First-principles data

La4FeSb2Se10 (space group Pbcm) was studied in DFT-HSE06, where its calculated minimum direct band gap equals 1.74 eV and its calculated band gap with SOC equals 1.74 eV.

Within DFT-HSE06, Rb2Sn2O3 (space group R-3m) is found to have a calculated minimum direct band gap of 1.64 eV and a calculated band gap with SOC of 1.55 eV.

MoGd2O6 (space group #15) was studied in r2SCAN+U, where its calculated minimum direct band gap equals 2.49 eV. Experiment gives it a band gap of 3.28 eV (powder, absorption edge from reflection spectrum).

Within r2SCAN+rVV10, C6H8N3O9PPb (space group #2) is found to have a calculated minimum direct band gap of 3.67 eV and a calculated band gap with SOC of 3.64 eV.

CrN2 (space group P63/mmc) was studied in DFT-r2SCAN, where its calculated minimum direct band gap equals 0.75 eV.

Within DFT-HSE06, InCu2LaO4 (space group #164) is found to have a calculated minimum direct band gap of 2.35 eV and a calculated band gap with SOC of 1.58 eV.

Within DFT-HSE06, PuTh2Ba3N6 (space group #12) is found to have a calculated minimum direct band gap of 0.77 eV.

Within DFT-HSE06, Tl2Cu2ZrTe4 (space group C222) is found to have a calculated minimum direct band gap of 1.74 eV, a ρ of 6.86 g/cm^3 and a ΔE vs. competing phases of 18 meV atom⁻¹.

Fr2RbYCl6 (space group Fm-3m) was studied in r2SCAN+rVV10, where its calculated minimum direct band gap equals 5.50 eV, its calculated band gap with SOC equals 5.49 eV and its calculated direct gap Eg,dir with spin-orbit coupling included equals 5.49 eV.

Bi6FeTi4O18 (space group Fmm2) was studied in DFT-HSE06, where its calculated minimum direct band gap equals 1.18 eV.

Within DFT-HSE06, Hf2CeN4 (space group #63) is found to have a calculated minimum direct band gap of 0.97 eV, a calculated band gap with SOC of 0.45 eV and a calculated direct gap Eg,dir with spin-orbit coupling included of 0.97 eV.

Within DFT-HSE06, Ti3NiO7 (space group #11) (spin polarisation off) is found to have a calculated minimum direct band gap of 3.51 eV and a ρ of 3.61 g/cm^3.

Within DFT-HSE06, ZnInGaTe4 (space group I-4) is found to have a calculated minimum direct band gap of 1.84 eV, a calculated band gap with SOC of 1.54 eV and a calculated direct gap Eg,dir with spin-orbit coupling included of 1.54 eV.

Within HSEsol, Be4MgTe5 (space group #82) is found to have a calculated minimum direct band gap of 3.16 eV and a ρ of 4.86 g/cm^3.

In4Mn3Cl10 (space group #139) was studied in DFT-HSE06, where its calculated minimum direct band gap equals 4.01 eV.

Within DFT-r2SCAN, argyrodite-type Ag7AsS6 is found to have a calculated minimum direct band gap of 0.83 eV.